r2SCAN gives IrAu (#187) a density of states within about 0.2 eV of the Fermi level of 0.956 states/eV per atom, a mean Fermi velocity of 4.461 10⁵ m/s, a spin polarisation near the Fermi level of -29.52 %, a largest spin moment on one atom of 0.519 μB, a Drude plasma energy (mean over directions) of 6.837 eV and a Drude plasma energy (in the basal plane) of 7.066 eV.
r2SCAN gives Li (Fm-3m) a density of states within about 0.2 eV of the Fermi level of 0.458 states/eV per atom, a mean Fermi velocity of 8.790 10⁵ m/s, a Drude plasma energy (mean over directions) of 6.890 eV and a resistivity times mean free path, ρλ (mean over directions) of 9.645 10⁻¹⁶ Ω m². In experiments on Li (Im-3m), the plasma energy is 6.4 eV (by fitting optical data).
PW91 predicts that Ti2AlN (#194) (at a pressure of 5 GPa) has a density of states within about 0.2 eV of the Fermi level of 0.460 states/eV per atom.
PBE predicts that cubic ZrN has a density of states within about 0.2 eV of the Fermi level of 0.341 states/eV per atom and a mean Fermi velocity of 10.00 10⁵ m/s.
LDA gives YZn5 (P6/mmm) a density of states within about 0.2 eV of the Fermi level of 0.325 states/eV per atom.
WC gives TaVC2 (#187) a density of states within about 0.2 eV of the Fermi level of 0.961 states/eV per atom and a mean Fermi velocity of 2.757 10⁵ m/s.
r2SCAN gives TiRe (#221) a density of states within about 0.2 eV of the Fermi level of 0.774 states/eV per atom and a mean Fermi velocity of 6.050 10⁵ m/s.
r2SCAN gives rock-salt YSe (Fm-3m) (+1% biaxial strain in the (001) plane) a density of states within about 0.2 eV of the Fermi level of 0.498 states/eV per atom, a mean Fermi velocity of 8.426 10⁵ m/s, a Drude plasma energy (mean over directions) of 6.371 eV, a Drude plasma energy (in the basal plane) of 6.339 eV, a Drude plasma energy (along c) of 6.436 eV and a resistivity times mean free path, ρλ (mean over directions) of 10.86 10⁻¹⁶ Ω m².